We ran rev-vdW-DF2 on L12 Pt3In in Pm-3m (remark: without LO-TO splitting) and found that its top zone-centre optical mode is 181 cm-1.
When PbNaCsF₆ in #149 is calculated with r2SCAN, the effective mass of electrons is 1.40 m_0.
We ran r²SCAN+rVV10 on glassy Al₀.₆₈Hf₀.₃₂O₁.₆₆ (remark: a learned potential made the glass) and found that its mass density (ρ) is 5.66 g cm⁻³.
We ran r²SCAN+rVV10 with HSE06 band edges on a vacancy on the F sublattice in VOF₃ (vanadium(V) oxyfluoride) in #14 (Wyckoff position 4e at (0.41, 0.61, 0.81), chemical potentials fixed by the host's decomposition products) (remark: further charges may be stable) and found that its formation energy (EF = Eg/2) is 0.90 eV.
We ran PET-OMat-S (machine-learned potential) on PtTa₅ in #65 and found that its G_VRH is 62.07 GPa, its Young's modulus (Voigt–Reuss–Hill average) is 169.1 GPa, its VRH Poisson's ratio is 0.362, its speed of sound (longitudinal, polycrystalline) is 4.080 km/s, its transverse sound velocity vt of the polycrystalline aggregate is 1.898 km/s and its elastic Debye temperature θD is 244.3 K.
We ran r²SCAN + spin-orbit coupling on P₂Se in #12 and found that its valence-band spin splitting is 0.00 meV, its linear-in-k valence-band spin-splitting parameter is 0.00 eV Å, its spin-orbit-induced spin splitting in the conduction band is 0.00 meV and its spin-splitting coefficient α for conduction electrons is 0.00 eV Å.
We ran r2SCAN on CsPbScF6 in P312 and found that its effective mass of electrons is 1.70 m_0.
We ran r2SCAN on Y3Mg3IrPd2 in P-62m and found that its EFG tensor eigenvalue Vzz for Pd is 5.40 ×10²¹ V/m², its asymmetry parameter of the electric field gradient at Pd is 0.00, its absolute value of eQV_zz/h at the palladium nucleus is 86.2 MHz and its highest Pd NQR frequency is 25.9 MHz.
We ran r2SCAN on Zr5GeSb3 in P63/mcm and found that its phonon energy ħω below which 50% of the resistivity ρ(77 K) arises is 15 meV.
We ran r²SCAN+rVV10 on O₂SbCl₂F₆ in #2 and found that its formation energy relative to the convex hull is 0.0 meV per atom, its cohesive energy Ec is 3.03 eV per atom, its calculated density is 3.17 g cm⁻³ and its formation energy per atom including spin-orbit coupling is -1.533 eV per atom.
When Ruddlesden-Popper Sr2TiO4 in I4/mmm (+0.5% biaxial strain in the (001) plane) is calculated with vdW-DF-cx, the cell volume per atom is 13.6 Å³/atom. Experiment gives unstrained Sr2TiO4 (I4/mmm) a volume of 13.58 Å³/atom (diffraction).
When YTiCo in P4/nmm is calculated with r2SCAN, the Fermi-level density of states is 1.34 per eV per atom.
When PtCsF₆ in #166 is calculated with HSE06, the computed direct band gap is 1.67 eV.
When AlGaO₃ in #33 (evaluated at temperature T = 600 K) is calculated with r2SCAN, the third-order anharmonic force in classically sampled thermal configurations as a percent of the harmonic force is 18, the 4ph percentage of the scattering rate of heat-carrying modes is 15 and the off-diagonal contribution to lattice thermal conductivity in percent is 41.
We ran HSE06 + spin-orbit coupling on n-type carriers in CuBiO₂ in #11 and found that its Seebeck coefficient at 900 K and a carrier concentration of 1e+18 cm⁻³ is -555 μV/K, its Seebeck coefficient at 900 K and a carrier concentration of 1e+19 cm⁻³ is -359 μV/K, its Seebeck coefficient at 900 K and a carrier concentration of 1e+20 cm⁻³ is -178 μV/K and its Seebeck coefficient at 900 K and a carrier concentration of 1e+21 cm⁻³ is -86 μV/K.
When Cs2MnSe2 in Ibam is calculated with r²SCAN+rVV10 and HSE06, the static dielectric constant ε0 is 7.3.
We ran r2SCAN on HfTi2Ni9 in P4/mmm and found that its colour parameter L* is 84, its CIELAB red-green coordinate a* is 3, its b* value is 0.00 and its C* is 3.
When Y₄GeAs₂S in #10 is calculated with r2SCAN, the resistivity × MFP, worst axis is 89.0 ×10⁻¹⁶ Ω m².
We ran r²SCAN+U on Na3Co2SbO6 in C2/m and found that its ratio of bulk to shear moduli (K/G) is 1.70, its longitudinal sound velocity vL is 6.31 km/s, its shear-wave speed cs is 3.62 km/s, its Debye-averaged speed of sound is 4.02 km/s, its Debye temperature is 537 K and its lower limit of lattice thermal conductivity is 1.5 W/m·K.
When Hf₃GeCN in #164 is calculated with r2SCAN, the Fermi-level density of states is 0.27 per eV per atom.
When Zn₂Pt₄Y₃ in #12 is calculated with r2SCAN, the density of states at the Fermi energy including spin-orbit interaction is 0.54 per eV per atom and the cohesive energy including spin-orbit coupling is 5.01 eV per atom.
When CH5Br3SZn in P1 is calculated with r²SCAN+rVV10, the heat of formation is -0.45 eV per atom.
When CaCO₃ (calcium carbonate) in #4 is calculated with r2SCAN, the minimum carbon–oxygen bond distance d_min is 1.28 angstrom and the minimum calcium–oxygen bond distance d_min is 2.35 angstrom.
When SnSc₆Se₃S₂ in #12 is calculated with r2SCAN, the average Bader volume of Sc is 11.5 Å3, the average Bader volume of Sn is 33.9 Å3, the average Bader volume of Se is 29.8 Å3 and the average Bader volume of S is 26.0 Å3.
We ran r²SCAN+rVV10 with HSE06 band edges on the tetragonal SmSF(001)/tetragonal AlInAs₂(001) [zincblende (100)] heterointerface (remark: 4f levels left out) and found that its valence band discontinuity ΔEv (positive if higher in SmSF) is -1.99 eV and its conduction band discontinuity ΔEc (positive if higher in SmSF) is -1.35 eV.
We ran r²SCAN+rVV10 on PaNiRbSe₃ in #63 and found that its splitting of the top two valence bands is 0.00 eV.
When rock-salt EuS in Fm-3m is calculated with LDA, the lattice constant a is 5.654 angstrom. As measured, it has a = 5.97 Å.
When GaRh₄Mg₂Si in #123 is calculated with r2SCAN, the heat of formation is -0.79 eV per atom.
We ran r2SCAN on Ag₂Sr₅O₈ in #139 and found that its formation energy relative to the convex hull is 0.0 meV per atom, its cohesive energy Ec is 4.62 eV per atom and its calculated density is 5.78 g cm⁻³.
We ran r²SCAN+rVV10 on glassy silicon yttrium oxynitride (Y/(Si+Y) = 0.37, N/(N+O) = 0.32) (remark: a learned potential made the glass) and found that its mass density (ρ) is 3.78 g cm⁻³.
We ran r2SCAN on Sr₂TiO₉P₂ in #9 (evaluated at temperature T = 600 K) and found that its phonon frequency at which cumulative κ_lat reaches 50% of the total is 86 cm-1 and its phonon frequency at which cumulative κ_lat reaches 90% of the total is 712 cm-1.
We ran LDA on ScGaCO in P63mc and found that its heat of formation is -1.53 eV per atom.